Simulation summary

* AlZn4Au3Sr2 (space group P-4m2): r²SCAN density of states at the Fermi level with spin-orbit coupling 0.47 per eV per atom
* InScCu2O4 (space group P-3m1), indium-site vacancy: r²SCAN with HSE06 band edges (remark: further charges may be stable) number of unpaired electrons in the -2 charge state 1, number of unpaired electrons in the -3 charge state 0.00
* triiron aluminide (space group Fm-3m): revPBE+D3 spin magnetic moment of Fe 2.37 μB; vs measured: ordered moment 1.5 μB (for Fe)
* KMg3C4O12 (space group R32): HSE theoretical energy gap 0.1 eV
* Al8Rh2Ge (space group C2/m): r²SCAN second-order elastic constant C44 63.0 GPa, second-order elastic constant C55 73.0 GPa, second-order elastic constant C66 60.4 GPa, second-order elastic constant C25 -6.1 GPa, second-order elastic constant C35 3.8 GPa
* CuLi4NBr2 (space group Immm): r²SCAN+D4 heat of formation -1.1 eV/atom
* stannite Cu2CdSnTe4(101)/orthorhombic CsPbBr3(010) interface: r²SCAN+rVV10 with HSE06 band edges valence-band edge of Cu2CdSnTe4 above that of CsPbBr3 0.95 eV
* zinc azide (space group P21/c), oxygen substitutional on nitrogen, Wyckoff position 4e at (0.16, 0.54, 0.67): DD-RSH-CAM (remark: further charges may be stable) (+/-) CTL above the VBM 2.98 eV, (+/-) CTL below the CBM 4.01 eV
* Pu3LaBa4O12 (space group Im-3m): r²SCAN heat of formation -3.3 eV/atom
* In5Zn3Ba2 (space group P-4m2): r²SCAN reflectivity at 450 nm 60 %, reflectivity at 550 nm 58 %, reflectivity at 633 nm 60 %, reflectivity at 650 nm 61 %
* SnYMg14 (space group Amm2), silver substitutional on magnesium (site 4 of 7), on 1 of 42 sublattice sites: r²SCAN unit-cell parameter a 10.35 Å, cell parameter along the b axis 6.275 Å, unit-cell parameter c 11.36 Å, mean dopant–neighbour distance over the 12 closest atoms 3.135 Å, change in average atomic volume -0.965 %
* Mg7Sn2Sb2 (space group Fd-3m): r²SCAN+rVV10 modulus of rigidity 31 GPa, Young's modulus E 76 GPa
* PdRh2Cr (space group R-3m): r²SCAN closest Cr–Rh contact distance 2.57 Å, nearest-neighbour Pd–Pd distance 2.71 Å
* KLaPbF6 (space group P3): GGA-PBEsol lowest zone-center optical phonon frequency (negative if imaginary) 17.30 1/cm
* Eu3P6O6N8 (space group P-3): r²SCAN electron DOS effective mass 0.53 m₀, conduction-band effective DOS at 300 K 9.8e+18 cm⁻³, gap to the next-higher conduction band in the same spin channel 0.56 eV, E_CBM(opposite spin) − E_CBM 0.42 eV, hole density-of-states effective mass 19 m₀, effective DOS N_v (T = 300 K) 2.1e+21 cm⁻³
* RaSrGa4O8 (space group Imm2): r²SCAN per-atom electron population of the occupied Ga(4s) states 0.5, gallium 4s band centre (filled states only, valence band top at zero) -4.92 eV, per-atom electron population of the occupied Ga(4p) states 0.8, gallium 4p band centre (filled states only, valence band top at zero) -2.82 eV, per-atom electron population of the occupied O(2p) states 5.1, oxygen 2p band centre (filled states only, valence band top at zero) -1.46 eV
* GaInZn4O7 (space group P63/mmc), under uniaxial strain of +3% in the [1-100] direction: r²SCAN lowest zone-center optical phonon frequency (negative if imaginary) 25.45 1/cm, mean electronic dielectric constant ε_∞ 4.177, polarization-averaged long-wavelength refractive index 2.044
* Ni2HgTeO6 (space group R3): r²SCAN+U effective DOS N_v (T = 300 K) 1.8e+20 cm⁻³, spacing between the uppermost valence band and the next one of like spin 0.00 eV, energy distance to the opposite-spin VBM 0.22 eV
* ordered Ba1.5Sr0.5ZnWO6 (space group R3m): r²SCAN (remark: signs depend on the cell's orientation) piezoelectric constant e15 0.17 C/m², piezoelectric constant e22 0.28 C/m², piezoelectric constant e31 0.20 C/m², piezoelectric constant e33 -0.27 C/m²
* Zn11NiHf (space group C2/m): r²SCAN worst-axis ρ_0λ 18.3 ×10⁻¹⁶ Ω m²
* Ru3Nb2Zr (space group P4/mmm): r²SCAN absolute value of the nuclear quadrupole coupling constant of niobium 0.871 MHz, highest pure quadrupole resonance frequency of niobium 0.145 MHz
* Nb3Ra2FrO10 (space group P4/mmm): r²SCAN in-plane electron effective mass m*_ab 0.31 m₀
* PaCs4Se4 (space group I-42m): r²SCAN+rVV10 heat of formation -1.4 eV/atom
* Ir3Ge7 (space group Im-3m), holes: r²SCAN with spin–orbit coupling (remark: The undoped crystal's own electrons and holes change the coefficient by 10 μV/K or more up to 10²¹ per cm³ at 300 K, up to 10²¹ at 600 K and up to 10²¹ at 900 K, and the second set's often at heavier doping and lower temperature too. Those values hang on the overlap, and on giving electrons and holes the same relaxation time. HSE06 gives these bands no gap) S (900 K, doping 1e+18 cm⁻³) 33 uV/K, S (900 K, doping 1e+19 cm⁻³) 33 uV/K, S (900 K, doping 1e+20 cm⁻³) 36 uV/K, S (900 K, doping 1e+21 cm⁻³) 44 uV/K
* Ag(111) on top of corundum-type Ga2O3(01−12): r²SCAN+rVV10 with HSE06 band edges Schottky barrier height for electrons 1.23 eV
* FeOF3 (space group P-1): r²SCAN with spin–orbit coupling magnetocrystalline anisotropy K 0.12 MJ/m³, magnetic anisotropy energy (MAE) 0.054 meV per magnetic atom
* In2Au3La (space group P63/mmc): r²SCAN heat of formation -0.6 eV/atom
* Al3Fe2Ti3 (space group P-62m): r²SCAN atomic volume 15 A^3/atom
* Ba2ZnAsBi (space group P21/m), -1% isotropic strain within the (010) plane: HSE atomic volume 36 A^3/atom
* calcite-type ScBO3 (space group R-3c): r²SCAN heat of formation -3.3 eV/atom
* interface of GaN with Al0.5625Ga0.4375N, strained to Al0.5625Ga0.4375N (0001): HSE06 with spin–orbit coupling (remark: this method failed a lab check: barrier for holes) valence-band edge of GaN above that of Al0.5625Ga0.4375N 0.495 eV
* rhombohedral Sb(0001) on X1-La2SiO5(100): r²SCAN+rVV10 (remark: this method failed a lab check: work of separation) ideal work of separation 0.38 J/m²